Computed values

According to r²SCAN + SOC, Cs2GeI2Br2 in I4/mmm has a valence spin splitting of 0.00 meV, a valence spin splitting coefficient α of 0.00 eV Å, a conduction spin splitting of 0.00 meV and a conduction spin splitting coefficient α of 0.00 eV Å.

According to DFT (r2SCAN), TiVZn₄ in P4/mmm, No. 123 has an energy of formation of -0.14 eV per atom.

At the DFT (r2SCAN) level, MgCd₄S₂Se₃ in R3m, No. 160 shows a hole mass (harmonic mean over directions) of 0.348 m_e.

According to DFT (r2SCAN), MgIr₅Al₄ in P4/mmm, No. 123 (remark: metallic, and in good metals electrons carry most of the heat) has a bulk over shear modulus of 1.67, a longitudinal sound speed of 5.51 km/s, a transverse sound speed of 3.18 km/s, a mean sound speed of 3.53 km/s, a Debye temperature of 440 K and a minimum lattice thermal conductivity of 1.2 W/(m K).

According to DFT (r2SCAN), ScMgNiPt in F4̄3m, No. 216 has a permittivity at 633 nm (ε1) of -5.8 and a permittivity at 633 nm (ε2) of 8.7.

According to r²SCAN+U, NiScGaO₄ in Imma, No. 74 has a net moment of 0.00 μB per atom.

According to rVV10, CO₂ in Cmce, No. 64 (pressurized to 0.5 GPa) has a computed band gap of 6.28 eV.

According to DFT (r2SCAN), CsRuH2F8 in C2/m has a field gradient Vzz (Cs) of 6.39 ×10²¹ V/m², a field gradient's asymmetry (Cs) of 0.45, a quadrupole coupling size (Cs) of 0.530 MHz, a highest NQR line (Cs) of 0.111 MHz, a field gradient Vzz (Ru) of 3.65 ×10²¹ V/m² and a field gradient's asymmetry (Ru) of 0.33.

At the QSGW level, B1 LiCl (geometry: r2SCAN) shows a computed least direct gap of 10.59 eV. Experiment gives it a band gap of 9.4 eV.

At the DFT (r2SCAN) level, Hf2ZrAuN in P4/mmm shows a nearest neighbours (Hf–N) of 2.19 Å, a nearest neighbours (Zr–N) of 2.22 Å and a nearest neighbours (Zr–Au) of 3.10 Å.

At the DFT (r2SCAN) level, CaZn₂N₂ in P3̄m1, No. 164 shows an elastic constant (C11) of 267 GPa, an elastic constant (C12) of 70.5 GPa, an elastic constant (C13) of 79.9 GPa, an elastic constant (C33) of 224 GPa, an elastic constant (C44) of 91.5 GPa and an elastic constant (C14) of -14.8 GPa.

At the r²SCAN+U+rVV10 level, TlPbCoCl₅ in C2/c, No. 15 shows a hole mass (at 6° from c) of 2.0 m_e, a hole mass (at 6° from the normal to the bc plane) of 5.8 m_e and a hole mass (along b) of 7.0 m_e.

According to HSE06 + SOC, the interface of AlSb₀.₆₂₅As₀.₃₇₅ with Al₀.₅Ga₀.₅As₀.₅₆₂₅Sb₀.₄₃₇₅ on InP(110) has an electron barrier from the first layer into the second of 0.076 eV, a hole barrier from the first layer into the second of -0.010 eV, a computed first layer's gap of 1.280 eV and a computed second layer's gap of 1.346 eV.

According to r²SCAN+rVV10, K₃CeAc₂Se₆ in C2/m, No. 12 has a site moments (Ce) of 1.02 μB.

According to DFT (r2SCAN), NdClF₂ in Cmcm, No. 63 (remark: 4f levels left out) has a computed band gap of 5.71 eV.

At the r²SCAN shifted to the HSE06 gap level, Li10Zn4O9 in P42/nmc shows a refractive index at long wavelengths of 1.74, an electronic permittivity of 3.04, a refractive index at 589 nm of 1.77, a birefringence at long wavelengths of 0.020, a birefringence at 589 nm of 0.021 and a Abbe number of 33.

At the DFT (r2SCAN) level, TiInB in P-3m1 shows an energy of formation of -0.60 eV per atom.

According to r²SCAN+rVV10, GdBr₂Cl in C2/m, No. 12 has a computed layer band gap of 3.76 eV.

At the DFT (r2SCAN) level, Ti2Ni2Zn3 in R-3m shows a plasma frequency of 2.16 eV, a rms Fermi velocity of 2.79 ×10⁵ m/s, a resistivity times mean free path of 31.6 ×10⁻¹⁶ Ω m², a lowest plasma frequency of 2.10 eV, a highest plasma frequency of 2.29 eV and a resistivity times mean free path along best axis of 28.2 ×10⁻¹⁶ Ω m².

According to hybrid DFT (HSE06), MgAl₂Te₄ in I4̄, No. 82 has a computed band gap of 2.93 eV.

According to DFT (PBEsol), SbP₃ in R3, No. 146 has a computed smallest direct gap of 0.682 eV.

According to r²SCAN+U, La₂FeO₅ in Pnma, No. 62 has a field gradient Vzz (Fe) of 6.60 ×10²¹ V/m² and a field gradient's asymmetry (Fe) of 0.75.

According to r²SCAN+U, SrV₄O₁₀ in P1̄, No. 2 has a Curie temperature of 10 K, a mean field temperature of 23 K, a Curie Weiss temperature of 22 K and a magnon bandwidth of 22 meV.

According to DFT (r2SCAN), Pd₅AuH₄ in C2/m, No. 12 has an interband ε2 (3 eV) of 8.6 and an interband ε2 (5 eV) of 4.2.

According to r²SCAN+rVV10, C₁₀H₁₈N₂O₇ in Pc, No. 7 has a hole mass (along b) of 2.9 m_e and a hole mass (at 25° from the normal to the bc plane) of 24 m_e.

At the r²SCAN+rVV10 and r²SCAN level, HgCd₂SeS₂ in Cmc2₁, No. 36 shows a largest shear thickness coupling k2 of 4.6 %, a largest clamped film e31f of 0.47 C/m² and a largest harvesting figure of 2.0 GPa.

At the r²SCAN+U level, Na3LaMn3O3(AsO4)3 in P63/m shows a field gradient Vzz (Na) of -1.46 ×10²¹ V/m², a field gradient's asymmetry (Na) of 0.87, a quadrupole coupling size (Na) of 3.68 MHz, a highest NQR line (Na) of 2.06 MHz, a field gradient Vzz (La) of 13.0 ×10²¹ V/m² and a field gradient's asymmetry (La) of 0.00.

According to r²SCAN+rVV10, BaP in P6̄2m, No. 189 has a rms displacement along one axis at 298 K (Ba) of 0.107 Å and a rms displacement along one axis at 298 K (P) of 0.114 Å.

At the DFT (r2SCAN) level, Sr₂LaBiO₆ in R3̄, No. 148 shows a shear modulus of 49.3 GPa, a Young's modulus of 129 GPa, a Poisson ratio of 0.30, a density of 6.36 g/cm³, a hydrostatic bulk modulus of 107 GPa and a universal anisotropy index of 0.54.

At the DFT (r2SCAN) level, Ag₆Au₅Zn in Immm, No. 71 shows a reflectance (450 nm) of 55 %, a reflectance (550 nm) of 85 %, a reflectance (633 nm) of 92 % and a reflectance (650 nm) of 93 %.

According to r²SCAN+rVV10 and r²SCAN, MgGa₂Te₄ in I4̄2m, No. 121 (remark: signs depend on the cell's orientation) has a piezoelectric strain coefficient (d14) of -4.9 pC/N and a piezoelectric strain coefficient (d36) of -4.1 pC/N.

According to DFT (r2SCAN), Pt₃Si₄ in C2/m, No. 12 has a states at the Fermi level per eV per atom of its element (Pt 5d) of 0.19 and a states at the Fermi level per eV per atom of its element (Si 3p) of 0.26.